Al20Cr2Ca (Fd-3m)
functional: r2SCAN
ΔE_hull: 6 meV per atom
cohesive energy (E_coh): 3.63 eV per atom
electronic DOS g(EF): 0.34 per eV per atom
band-structure Sommerfeld coefficient γ_band: 18.6 mJ/(mol K²)
density: 3.05 g/cm^3

YAlC (Cmcm)
functional: r²SCAN+rVV10
ΔE_hull: 4 meV per atom
cohesive energy (E_coh): 5.79 eV per atom
electronic DOS g(EF): 0.12 per eV per atom
band-structure Sommerfeld coefficient γ_band: 0.87 mJ/(mol K²)
density: 4.35 g/cm^3

Ta2Ti4C3S3 (C2/c)
functional: r2SCAN
ΔE_hull: 0.0 meV per atom
cohesive energy (E_coh): 6.80 eV per atom
electronic DOS g(EF): 0.37 per eV per atom
band-structure Sommerfeld coefficient γ_band: 10.4 mJ/(mol K²)
density: 7.38 g/cm^3
spin-orbit-corrected formation energy per atom: -1.270 eV per atom

In2Pt4Sr3 (C2/m)
functional: r2SCAN
ΔE_hull: 49 meV per atom
cohesive energy (E_coh): 4.51 eV per atom
electronic DOS g(EF): 0.46 per eV per atom
band-structure Sommerfeld coefficient γ_band: 9.72 mJ/(mol K²)
density: 9.48 g/cm^3
spin-orbit-corrected formation energy per atom: -0.818 eV per atom

InPd4Hf3 (P4/mmm)
functional: r2SCAN
ΔE_hull: 103 meV per atom
cohesive energy (E_coh): 5.37 eV per atom
electronic DOS g(EF): 0.70 per eV per atom
band-structure Sommerfeld coefficient γ_band: 13.28 mJ/(mol K²)
density: 12.39 g/cm^3
spin-orbit-corrected formation energy per atom: -0.637 eV per atom

Y3MgRhIr2In2 (Amm2)
functional: r2SCAN
ΔE_hull: 13 meV per atom
cohesive energy (E_coh): 5.06 eV per atom
electronic DOS g(EF): 0.62 per eV per atom
band-structure Sommerfeld coefficient γ_band: 13.05 mJ/(mol K²)
density: 8.87 g/cm^3
spin-orbit-corrected formation energy per atom: -0.766 eV per atom

ZnPtCa3 (P21/c)
functional: r2SCAN
ΔE_hull: 68 meV per atom
cohesive energy (E_coh): 3.22 eV per atom
electronic DOS g(EF): 0.62 per eV per atom
band-structure Sommerfeld coefficient γ_band: 7.35 mJ/(mol K²)
density: 4.73 g/cm^3
spin-orbit-corrected formation energy per atom: -0.529 eV per atom

AuCu3-type Pd3Pu
functional: r2SCAN
ΔE_hull: 0.0 meV per atom
cohesive energy (E_coh): 4.60 eV per atom
electronic DOS g(EF): 0.79 per eV per atom
band-structure Sommerfeld coefficient γ_band: 7.40 mJ/(mol K²)
density: 13.21 g/cm^3
spin-orbit-corrected formation energy per atom: -0.728 eV per atom
experiment: Sommerfeld coefficient = 75.2 mJ/(mol K²) (in the antiferromagnetic state, from 2 to 8 K, by relaxation calorimetry, on a polycrystal)